First-principles data

Rb4BeP2 (space group R-3m) / r2SCAN+rVV10 / formation energy: -0.49 eV atom⁻¹
hexagonal Au2Ca (space group P6/mmm) / r2SCAN / calculated bandgap energy: 0.00 eV
cubic KF (space group Fm-3m), pressure: 9 GPa / PBEsol (remark: without LO-TO splitting) / highest-frequency Γ mode without LO–TO splitting: 269 cm^-1 [observed: KF (Fm-3m) at ambient pressure: highest zone-centre phonon = 185.8 cm⁻¹]
tetragonal Nb4K3RbN8 (space group P-4) / HSE06 / mass density: 3.82 g/cm3 / signed distance to the hull of all other phases (positive above): 8 meV per atom
MgMn2NiP2 (space group P-4m2) / r2SCAN / max. atomic moment: 3.68 μ_B / μ_0M: 0.00 T / magnitude of the spin polarisation of the Fermi-level density of states: 0.0 % / lowest energy among non-FM spin configurations, referenced to FM: -338 meV per magnetic atom
TiCl2, nanosheet, with the lattice vectors of TiS2 / LDA / density of electronic states g(E) within roughly 0.2 eV on either side of the Fermi level: 0.854 states/eV per atom
trigonal AlScN2 (space group P3m1) / PW91+SOC (remark: doubtful) / conduction-band effective mass: 0.79 m_0
orthorhombic NiFeB2 (space group Amm2), -1.5% equibiaxial strain in (001) / LDA / net spin moment: 0.17 μB/atom
cubic Al3Zr / PET-OMAD-S (machine-learned potential) (remark: without LO-TO splitting) / highest-frequency Γ mode without LO–TO splitting: 313 cm^-1
hexagonal InCuAg2 (space group P-6m2) / r2SCAN / formation energy: 0.14 eV atom⁻¹
hexagonal InSc2 (space group P63/mmc) / PBEsol / lowest optical phonon frequency at Γ (imaginary shown as negative): 68.73 cm^-1 / 300 K lattice-scattering resistivity in the basal plane: 109.8 μΩ-cm / phonon-induced electrical resistivity in the c direction at 300 K: 36.54 μΩ-cm / λ: 0.380 / electronic mean free path at T = 300 K: 2.447 nm
cubic Au (space group Fm-3m), -1.5% equibiaxial strain in (110) / r2SCAN / cell volume per atom: 17.5 Å3/atom [observed: unstrained Au (Fm-3m): volume = 16.96 Å³/atom (diffraction)]
Na5As2H (space group P4mm) / HSE06 / calculated lowest direct bandgap: 0.97 eV
NaCl-type CaTe / HSE06 / calculated lowest direct bandgap: 3.53 eV / mass density: 4.29 g/cm3 / signed distance to the hull of all other phases (positive above): -953 meV per atom [observed: density = 4.33 g/cm³ (B1)]
cubic GeSi5N8 (space group F-43m) / HSE06@PBE / calculated smallest direct gap: 4.870 eV
rhombohedral Ag2Li2Cl3Br (space group R3m) / revPBE+D3(BJ) / calculated smallest direct gap: 2.901 eV